CdI2-type SiS2 (T/K = 600) was studied in r2SCAN+rVV10, where its cubic forces at classical thermal displacements percent of harmonic equals 19, its four phonon percent of heat carrying phonons scattering equals 7 and its tunnelling percent of conductivity equals 2.
Ga7AlP8 (space group F-43m, No. 216) was studied in r2SCAN, where its mean linear thermal expansion (100 K) equals 1.3 ppm/K, its mean linear thermal expansion (200 K) equals 3.9 ppm/K, its mean linear thermal expansion (300 K) equals 5.1 ppm/K, its mean linear thermal expansion (400 K) equals 5.6 ppm/K, its mean linear thermal expansion (500 K) equals 5.9 ppm/K and its mean linear thermal expansion (700 K) equals 6.1 ppm/K.
CeB4O6(OH)2Cl (space group Cc, No. 9) was studied in r2SCAN+U and HSE06, where its electronic permittivity equals 2.83, its ionic permittivity equals 4.31, its refractive index equals 1.68, its birefringence equals 0.039, its reflectance below the gap equals 0.065 and its electronic polarisability equals 15.6 Å³ per formula unit.
Within r2SCAN+D3(BJ), SbGaTe3 (space group P21/m) is found to have a mean electron mass of 0.13 m_e.
Within HSE06, RbGeH3 (space group R3m, No. 160) is found to have a calculated smallest direct gap of 2.847 eV.
Within r2SCAN+D4, HfSe5 (space group Cmcm) is found to have a net moment of 0.00 μB/atom.
Within r2SCAN+rVV10, Cs3HIF (space group P21/m, No. 11) is found to have an energy above hull of 38 meV/atom, a cohesive energy of 2.80 eV/atom, a density of 4.02 g/cm³ and a formation energy with spin-orbit coupling of -1.632 eV/atom.
An arsenic vacancy defect (VAs) in Hg2GeSiAs4 (space group I-4, No. 82) (under the most favorable growth conditions for the defect) was studied in r2SCAN+rVV10 with HSE06 band edges (remark: further charges may be stable), where its formation energy with Fermi level in mid gap equals 1.48 eV.
Within HSE06, Cs2CdAsH (space group P21/m) (remark: doubtful: it includes the strain energy of another functional's geometry) is found to have an energy of formation of -0.35 eV/atom.
F (space group I4/m, No. 87) (P = 0.5 GPa) was studied in rVV10 (remark: without LO-TO splitting), where its top optical phonon equals 921 cm-1.
15R-ZnS was studied in r2SCAN (remark: without LO-TO splitting), where its top optical phonon equals 341 cm-1. In the lab, ZnS (F-43m) shows a highest zone-centre phonon of 277 cm⁻¹ (Raman scattering at room temperature).
Within r2SCAN with HSE06 band edges, interstitial Ta in Ta2Pt3Se8 (space group Pbam) (in the growth that favours it most) (remark: further charges may be stable) is found to have a formation energy with Fermi level at valence band top (charge +3) of 2.30 eV.
Within PBEsol, MnNi2Ga (space group Fm-3m, No. 225) is found to have a density of states within about 0.2 eV of the Fermi level of 0.682 states/eV per atom, a mean Fermi velocity of 4.111 10⁵ m/s, a spin polarisation near the Fermi level of -31.08 % and a largest spin moment on one atom of 3.275 μB. Measurements on it find an ordered moment of 2.74 μB (L2_1, for Mn, extrapolated to 0 K by fit, polarised neutron scattering).
Within PBEsol+U, LuMoO4 (space group C2/c, No. 15) is found to have a static permittivity of 20.4.
InBPAs (space group Pmm2) was studied in TASK, where its calculated band gap equals 0.00 eV.
The hafnium 4f7/2 core state in Hf2ZrN4 (space group Cmcm, No. 63) was studied in HSE06, where its binding energy from the valence band top equals 14.13 eV.
Within r2SCAN+SOC, AgCuIn2Se4 (space group I-4, No. 82) (remark: The undoped crystal's own electrons and holes change the coefficient by 10 μV/K or more up to 10¹⁸ per cm³ at 300 K, up to 10¹⁹ at 600 K and up to 10²⁰ at 900 K, and the second set's often at heavier doping and lower temperature too. Those values, of which some even have their sign reversed, hang on the gap, and on giving electrons and holes the same relaxation time. r2SCAN usually makes a gap too narrow. HSE06 gives these bands a gap of 0.77 eV) is found to have a undoped Seebeck coefficient (300 K) of -167 μV/K, a undoped Seebeck coefficient (600 K) of -106 μV/K and a undoped Seebeck coefficient (900 K) of -86 μV/K.
Within PET-OMat-S (machine-learned potential), FePt2B (space group Pnma, No. 62) is found to have a lowest optical phonon at the zone centre (negative if imaginary) of -33.05 cm⁻¹.
Hf2CrN3(001) surface (space group Immm, No. 71) (9.2 Å slab) was studied in HSEsol, where its work function equals 3.77 eV.
Within r2SCAN, Pd2Pt3B2 (space group C2/m, No. 12) is found to have a plasma frequency of 5.00 eV, a rms Fermi velocity of 6.01 ×10⁵ m/s, a resistivity times mean free path of 12.5 ×10⁻¹⁶ Ω m², a lowest plasma frequency of 4.56 eV, a highest plasma frequency of 5.51 eV and a resistivity times mean free path along best axis of 11.0 ×10⁻¹⁶ Ω m².
Within r2SCAN, BaCu2SiSeS3 (space group P1) (remark: signs depend on the cell's orientation) is found to have a piezoelectric stress coefficient (e31) of 0.36 C/m², a piezoelectric stress coefficient (e32) of -0.37 C/m², a piezoelectric stress coefficient (e33) of 0.02 C/m², a piezoelectric stress coefficient (e34) of -0.03 C/m², a piezoelectric stress coefficient (e35) of 0.05 C/m² and a piezoelectric stress coefficient (e36) of 0.21 C/m².
Within r2SCAN+rVV10 shifted to the HSE06 gap, BaYAgTe2S (space group Cmcm, No. 63) is found to have a calculated onset above band gap of 0.57 eV, an onset of direct absorption at 10 per μm of 3.18 eV, a direct absorption at 589 nm of 0.60 per μm and an efficiency of an ideal solar cell 0.5 μm thick by direct absorption of 13.2 %.
Sc5Cu2Bi (space group I4/mcm) was studied in r2SCAN, where its states at Fermi level with spin-orbit coupling equals 1.04 per eV per atom.
Within r2SCAN, BaNiPuS3 (space group Cmcm) is found to have a field gradient Vzz (Ba) of -4.17 ×10²¹ V/m², a field gradient's asymmetry (Ba) of 0.36, a quadrupole coupling size (Ba) of 23.8 MHz, a highest NQR line (Ba) of 12.2 MHz, a field gradient Vzz (Ni) of 2.78 ×10²¹ V/m² and a field gradient's asymmetry (Ni) of 0.60.